Simulation summary

Crystal; Space group; Theory; Remark; Result; measured
Ce1 Cs2 I6 Li1; Fm-3m, #225; HSE; -; maximum absolute local magnetic moment on Ce (atomic-sphere integration) 1.00 Bohr magnetons; -
O9 Sc1 Sn2 Sr3; P-3m1, #164; HSE; -; maximum absolute local magnetic moment on O (atomic-sphere integration) 0.14 Bohr magnetons; -
Ge1 Li4 O6 Rh1; C2, #5; HSE; -; "maximum absolute local magnetic moment on Rh (atomic-sphere integration) 0.57 Bohr magnetons; maximum absolute local magnetic moment on O (atomic-sphere integration) 0.11 Bohr magnetons"; -
YNiF5; C2/c; HSE; -; maximum absolute local magnetic moment on Ni (atomic-sphere integration) 1.76 Bohr magnetons; -
Fe1 O6 Ru1 Sn1; P4_2nm, #102; HSE; -; "maximum absolute local magnetic moment on Fe (atomic-sphere integration) 4.04 Bohr magnetons; maximum absolute local magnetic moment on Ru (atomic-sphere integration) 1.65 Bohr magnetons"; -
Cr10 Ni3 O18; P-3, #147; HSE; -; "maximum absolute local magnetic moment on Cr (atomic-sphere integration) 2.45 Bohr magnetons; maximum absolute local magnetic moment on Ni (atomic-sphere integration) 1.69 Bohr magnetons; maximum absolute local magnetic moment on O (atomic-sphere integration) 0.13 Bohr magnetons"; -
K4Fe2O5; P21/c; HSE; -; "maximum absolute local magnetic moment on Fe (atomic-sphere integration) 3.68 Bohr magnetons; maximum absolute local magnetic moment on O (atomic-sphere integration) 0.25 Bohr magnetons"; -
RbNaAgF6; C2; HSE; -; "maximum absolute local magnetic moment on Ag (atomic-sphere integration) 0.38 Bohr magnetons; maximum absolute local magnetic moment on F (atomic-sphere integration) 0.24 Bohr magnetons"; -
Cs1 F6 Po1; R-3m, #166; HSE; -; "maximum absolute local magnetic moment on F (atomic-sphere integration) 0.14 Bohr magnetons; maximum absolute local magnetic moment on Po (atomic-sphere integration) 0.11 Bohr magnetons"; -
F8 Mn1 Tl2; P-1, #2; HSE; -; maximum absolute local magnetic moment on Mn (atomic-sphere integration) 4.11 Bohr magnetons; -
Cl8 Sn2 Ti1 Tl1; P-1, #2; HSE; -; maximum absolute local magnetic moment on Ti (atomic-sphere integration) 0.81 Bohr magnetons; -
Ce2TaS6; P21/c; HSE; -; "maximum absolute local magnetic moment on Ce (atomic-sphere integration) 0.83 Bohr magnetons; maximum absolute local magnetic moment on S (atomic-sphere integration) 0.14 Bohr magnetons"; -
Sr2NdCu2NbO8; I4/mcm; HSE; 4f moments left out; maximum absolute local magnetic moment on Cu (atomic-sphere integration) 0.68 Bohr magnetons; -
O4 Sr2 V1; P2_1/c, #14; HSE; -; maximum absolute local magnetic moment on V (atomic-sphere integration) 0.69 Bohr magnetons; -
Co1 F6 Pb1 Zn1; P-31c, #163; HSE; -; maximum absolute local magnetic moment on Co (atomic-sphere integration) 2.66 Bohr magnetons; -
Cl3 Fe1; P312, #149; HSE; -; "maximum absolute local magnetic moment on Fe (atomic-sphere integration) 4.11 Bohr magnetons; maximum absolute local magnetic moment on Cl (atomic-sphere integration) 0.21 Bohr magnetons"; Cl3 Fe1 (rhombohedral): ordered moment 4.3 μB (for Fe, neutron diffraction)
Cu1 Fr1 S3 Y1; Cmcm, #63; HSE; -; "maximum absolute local magnetic moment on Cu (atomic-sphere integration) 0.47 Bohr magnetons; maximum absolute local magnetic moment on S (atomic-sphere integration) 0.15 Bohr magnetons"; -
Br4 I2 Mo1 Rb2; C2/m, #12; HSE; -; maximum absolute local magnetic moment on Mo (atomic-sphere integration) 1.50 Bohr magnetons; -
Co1 O4 P1; C222_1, #20; HSE; -; "maximum absolute local magnetic moment on Co (atomic-sphere integration) 2.98 Bohr magnetons; maximum absolute local magnetic moment on O (atomic-sphere integration) 0.13 Bohr magnetons"; Co1 O4 P1 (Pnma): ordered moment 3.1 μB (for Co, neutron powder diffraction)
Cl11 La6 Ni1; C2/m, #12; HSE; -; maximum absolute local magnetic moment on Ni (atomic-sphere integration) 0.20 Bohr magnetons; -
maricite NaNiPO4; Pnma; HSE; -; maximum absolute local magnetic moment on Ni (atomic-sphere integration) 1.73 Bohr magnetons; -
Br8 Ir1 Zn2; C2/m, #12; HSE; -; maximum absolute local magnetic moment on Ir (atomic-sphere integration) 0.55 Bohr magnetons; -
TlCoCl3; P63/mmc; HSE; -; maximum absolute local magnetic moment on Co (atomic-sphere integration) 2.67 Bohr magnetons; -
C6H6Br2Cl2CuN4; P2_1/c, #14; HSE; -; maximum absolute local magnetic moment on Cu (atomic-sphere integration) 0.71 Bohr magnetons; -
Cu3 O5 Sr2; Immm, #71; HSE; -; maximum absolute local magnetic moment on Cu (atomic-sphere integration) 0.70 Bohr magnetons; -
Br4 Mn1 Zn1; R-3m, #166; HSE; -; maximum absolute local magnetic moment on Mn (atomic-sphere integration) 4.54 Bohr magnetons; -
Ca1 La2 Mo1 O6; P2_1/c, #14; HSE; -; maximum absolute local magnetic moment on Mo (atomic-sphere integration) 1.07 Bohr magnetons; -
Br5 Mn1 Np1; C2/c, #15; HSE; -; "maximum absolute local magnetic moment on Mn (atomic-sphere integration) 4.45 Bohr magnetons; maximum absolute local magnetic moment on Np (atomic-sphere integration) 3.78 Bohr magnetons"; -
B1 H2 K1 Mn1 O9 P2; P2_1/c, #14; HSE; -; maximum absolute local magnetic moment on Mn (atomic-sphere integration) 4.25 Bohr magnetons; -
Ba2CeCu2Te5; C2/m; HSE; -; maximum absolute local magnetic moment on Ce (atomic-sphere integration) 1.00 Bohr magnetons; -
Cu6IrO8Br; Fm-3m; HSE; -; maximum absolute local magnetic moment on Cu (atomic-sphere integration) 0.72 Bohr magnetons; -
Ac3 Mn2 Na1 O9; P-3m1, #164; HSE; -; maximum absolute local magnetic moment on Mn (atomic-sphere integration) 2.54 Bohr magnetons; -